First-principles data

BLYP+D3 predicts that calcium dihydride (Fm-3m) (-0.5% biaxial strain in the (001) plane) has an atomic volume of 13.0 Å3/atom. Experimentally, unstrained CaH2 (Pnma) has a volume of 12.23 Å³/atom (293 K, diffraction).